Within PBE, Mn3GeN [Cmcm] is found to have a largest atomic moment of 2.26 μB, a magnetisation of 0.45 T and a size of the spin polarisation at Fermi level of 14 %. In the lab, Mn3GeN (T4 tetragonal, I4/mcm) shows a saturation moment per atom of 0.158 μB (approximate, extrapolated to 0 K and infinite field).

the Na-Sn compound NaSn [P4/mmm] was studied in LDA, where its volume equals 24.0 Å³/atom. In the lab, NaSn (I41/acd) shows a volume of 29.85 Å³/atom (295 K, diffraction).

Within PBEsol, K₄BrF₃ [Pm-3m] is found to have a mean electronic relative permittivity of 2.141, a long-wavelength refractive index (mean over directions) of 1.463 and a birefringence (extraordinary less ordinary index) of 0.000.

ruthenium manganese germanide (Ru₂MnGe) [P4/mmm] was studied in r2SCAN, where its density equals 10.27 g/cm³, its energy above competing phases equals 49 meV/atom, its cohesive energy equals 5.23 eV/atom and its states at Fermi level equals 0.38 per eV per atom.